Computed values

1. KNaIn2As2 (Cm), 1 + 1 superlattice: DFT (PBEsol) (remark: doubtful: the gap is so narrow that the bands may be inverted) direction-averaged hole mass mh (harmonic mean) 0.600 m0
2. orthorhombic Ga1 Hg2 Rb1 Te4 (#23), constrained to the RbHg2InTe4 lattice: DFT (r2SCAN) (remark: doubtful) direction-averaged hole mass mh (harmonic mean) 1.213 m0
3. B3AlNP3 (Amm2): DFT (r2SCAN) direction-averaged hole mass mh (harmonic mean) 0.314 m0, Voigt–Reuss–Hill shear modulus 136.9 GPa, E_Hill 321.7 GPa, Hill-averaged Poisson ratio 0.175, empirically predicted hardness HV 20.66 GPa
4. hexagonal C2 Si1 Ti1 (#186): DFT (PBEsol) direction-averaged hole mass mh (harmonic mean) 0.739 m0, Voigt–Reuss–Hill shear modulus 76.24 GPa, E_Hill 201.3 GPa, second-order elastic constant C11 342.8 GPa, second-order elastic constant C12 124.2 GPa
5. orthorhombic Bi1 Li9 Sb2 (#71), under biaxial strain of +1.5% in the (001) plane, other dimensions fixed: DFT (r2SCAN) direction-averaged hole mass mh (harmonic mean) 0.285 m0, strain energy per atom 2.183 meV per atom, direction-averaged in-plane stress σip (positive for tension) 1.253 GPa
6. tetragonal Mg2 Se2 Te1 Zn1 (#119): LMBJ direction-averaged hole mass mh (harmonic mean) 0.797 m0
7. rhombohedral Be1 Cd2 Te4 Zn1 (#160): rVV10+U direction-averaged hole mass mh (harmonic mean) 0.200 m0
8. Cu2MnSnS4 (Fmm2): DFT (r2SCAN) direction-averaged hole mass mh (harmonic mean) 0.385 m0, Voigt–Reuss–Hill shear modulus 25.44 GPa, E_Hill 68.37 GPa, largest on-site spin moment 4.298 μB, Hill-averaged Poisson ratio 0.344, longitudinal wave velocity of the polycrystalline aggregate 4.935 km/s [expt.: Cu2MnSnS4 (I-42m): ordered moment 4.28 μB (single crystal, for Mn, 2 K, single-crystal neutron diffraction)]
9. Ba3Cd3SbAs2H3 (R3): DFT (PBEsol) direction-averaged hole mass mh (harmonic mean) 1.319 m0, Voigt–Reuss–Hill shear modulus 28.43 GPa, E_Hill 70.04 GPa, second-order elastic constant C11 105.7 GPa, second-order elastic constant C12 35.60 GPa
10. MgAs2 (I4122): PBEsol+D3 direction-averaged hole mass mh (harmonic mean) 0.241 m0, Voigt–Reuss–Hill shear modulus 15.24 GPa, E_Hill 40.95 GPa, second-order elastic constant C11 46.39 GPa, second-order elastic constant C12 41.03 GPa
11. triclinic C8H9NTe (#2): vdW-DF3-opt1 (remark: doubtful) direction-averaged hole mass mh (harmonic mean) 4.677 m0
12. LaCrCl5F (I4mm): DFT (r2SCAN) (remark: doubtful) direction-averaged hole mass mh (harmonic mean) 3.632 m0